{"formula": "MgSr4Ba3", "sg": "P4/mmm", "xc": "DFT (r2SCAN)", "volume per atom [Å^3/atom]": 55.6}
{"formula": "Ti4Ru5Al", "sg": "P4/mmm", "xc": "DFT-PBEsol", "volume per atom [Å^3/atom]": 13.9}
{"formula": "Sn6Nb6Zr", "sg": "P6/mmm", "xc": "DFT (r2SCAN)", "volume per atom [Å^3/atom]": 21.0}
{"formula": "PdCu2TlBr8", "sg": "P2/m", "xc": "r²SCAN+rVV10", "volume per atom [Å^3/atom]": 26.8}
{"formula": "Sn2HfSiO6", "sg": "R3", "xc": "r²SCAN+rVV10", "volume per atom [Å^3/atom]": 15.1}
{"formula": "Sm5CeN6", "sg": "C2/m", "xc": "DFT (r2SCAN)", "volume per atom [Å^3/atom]": 16.0}
{"formula": "KBiF4", "sg": "I41/amd", "xc": "DFT-PBEsol", "volume per atom [Å^3/atom]": 16.1}
{"formula": "C20H36Cl2CuN12O8", "sg": "P-1", "xc": "r²SCAN+rVV10", "volume per atom [Å^3/atom]": 8.9}
{"formula": "Mo2LaSi2C", "sg": "P4/mmm", "xc": "DFT-PBEsol", "volume per atom [Å^3/atom]": 16.0}
{"formula": "VTe5", "sg": "Cmcm", "xc": "r²SCAN+rVV10", "volume per atom [Å^3/atom]": 31.6}
{"formula": "rock-salt GaN", "sg": "Fm-3m", "lab value": "GaN (P63mc): volume 11.52 Å³/atom (diffraction)", "xc": "DFT (r2SCAN)", "volume per atom [Å^3/atom]": 9.4}
{"formula": "Au2Ca3Sb", "sg": "P-3m1", "xc": "DFT (r2SCAN)", "volume per atom [Å^3/atom]": 25.6}